AgLa2Sc (space group P4mm) by DFT (r2SCAN) → resistivity times mean free path along worst axis 120 ×10⁻¹⁶ Ω m²
B2Fe5Y (space group Immm), (010) surface by DFT (r2SCAN) → work function 3.55 eV
FeLu3O6 (space group Cmc21), keeping the La3FeO6 lattice by LAK → net magnetic moment 0.50 μB/atom
NiAu2GaO4 (space group P-3m1) by r2SCAN+U → elastic constant (C11) 232 GPa, elastic constant (C12) 118 GPa, elastic constant (C13) 114 GPa, elastic constant (C33) 503 GPa, elastic constant (C44) 33.7 GPa, elastic constant (C14) -1.5 GPa
SSn (space group Pnma) by HSEsol → calculated band gap 1.05 eV; vs experiment: band gap 1.01 eV (powder, diffuse reflectance spectroscopy)
Al3Ga2S8 (space group C2/m) by MACE-MPA-0 (machine-learned potential) → lowest optical phonon at the zone centre (negative if imaginary) 84.88 cm⁻¹
CrMnNa2Se4 (space group P2/m) by hybrid DFT (HSE06) → calculated band gap 0.00 eV
C14H16Ag2F6N6O8S2 (space group C2/m) by r2SCAN+rVV10 → electrons per atom (filled shells, Ag 4d) 9.8, band centre from the valence band top (filled shells, Ag 4d) -2.15 eV, electrons per atom (filled shells, C 2p) 2.3, band centre from the valence band top (filled shells, C 2p) -6.22 eV, electrons per atom (filled shells, O 2p) 4.9, band centre from the valence band top (filled shells, O 2p) -4.49 eV
K2MgH4(001)/BaSnO3(110) junction, fit 4 by r2SCAN+rVV10 → work of separation 0.387 J/m², shortest distance across 2.65 Å, interface dipole -0.901 eV
Ca2CuGa (space group P21/m) by DFT (r2SCAN) → plasma frequency 3.75 eV, rms Fermi velocity 5.27 ×10⁵ m/s, resistivity times mean free path 20.1 ×10⁻¹⁶ Ω m², lowest plasma frequency 1.98 eV, highest plasma frequency 5.74 eV, resistivity times mean free path along best axis 9.34 ×10⁻¹⁶ Ω m²
YSc2In9 (space group P4/mmm) by DFT (r2SCAN) → volume 23.3 Å³/atom
FeGe2 (space group I4/mcm), Re dopant on a Ge site, 1 out of 16 by optB86b-vdW (remark: doubtful: it includes the strain energy of another functional's geometry) → substitution energy 1.72 eV
C10H12N2 (space group Cc), P = 0.5 GPa by non-SCC DFTB+LJ (tight binding) → calculated smallest direct gap 3.795 eV
InSbSe4 (space group P2/m), at 300 K by r2SCAN+rVV10 → median free path (heat carriers) 26 nm, median speed (heat carriers) 2.1 km/s, median lifetime (heat carriers) 11 ps
Sn2Bi2Te4S (space group Cm) by SevenNet-l3i5 (machine-learned potential) → formation energy -0.23 eV/atom
Hg2SO4 (space group P2/c) by GW (G0W0@r2SCAN) → calculated band gap 4.05 eV